Simulation summary

Compound	Space group	System	Method	net magnetization [Bohr magnetons per atom]	measured
Cs20Ag8BiCu2Ta9Te40	F222	-	r²SCAN+rVV10	0.00	-
Nb2CrFe3	P6_3/mmc	-	r2SCAN	0.14	-
CaMnTe2O8	C2/m	-	r²SCAN+rVV10	0.25	-
ZnTi4N3	P6_3/mmc	-	r2SCAN	0.00	-
BiAsSe3	Pnma	-	HSE06+D3	0.00	-
Y2Al3	Fdd2	-	r2SCAN	0.04	-
HCoOCl	P6_3mc	spins parallel	LDA	0.75	-
TlCu6O8I	Fm-3m	-	r2SCAN	0.25	-
Zr5Bi	Cmmm	-	r2SCAN	0.06	-
LaCe2O4I	P4/mmm	-	r²SCAN+U	0.25	-
KEuO2	P6_3/mmc	-	r2SCAN	1.50	-
Rb2Sb4S7	P21/c	-	HSEsol	0.00	-
Co2PtNi3Al6	-	(100) film, about 12 Å thick ({102} on the underlying tetragonal axes), with Ir for the outermost Co	HSE06	0.10	-
Fe6Ni5Cu	Cmmm	-	r2SCAN	1.72	-
MgSnTeO6	P312	-	r2SCAN	0.00	-
Heusler NbCo2Al	-	at 4 GPa	GAM	0.50	NbCo2Al (Fm-3m) at ambient pressure: saturation moment per atom = 0.3375 μB
Y6Al7	R-3m	-	r2SCAN	0.09	-
MgAl2SnO6	Pna2_1	-	r2SCAN	0.00	-
Bi2Te3	P-3m1	-	vdW-DF-cx	0.00	-
MnCoGa	I4mm	-	r2SCAN	1.67	-
Mn3Cu3Se8	R-3m	spins up-up-down	r2SCAN	0.21	-
BaPu(PO4)2	C2/m	-	r²SCAN+U	0.33	-
Li2ZrBr6	P-31m	-	r²SCAN+rVV10	0.00	-
VCrC	P4/nmm	-	r2SCAN	0.00	-
ScMoF6	Fm-3m	-	r²SCAN+U	0.00	-
SrTa2Ru3	P4/mmm	-	r2SCAN	0.00	-
Mg16VAl12	R3m	-	r2SCAN	0.00	-
La2FeGaC	P4/mmm	-	HSE06	0.51	-
Ba2CuS2Br2	I4/mmm	-	rev-vdW-DF2	0.00	-
GaMo4Te4S4	F-43m	-	r2SCAN	0.08	-
PaPuO4	I4_1/amd	-	r2SCAN	0.83	-
RbGd(SeO4)2	C2/m	-	r2SCAN	0.58	-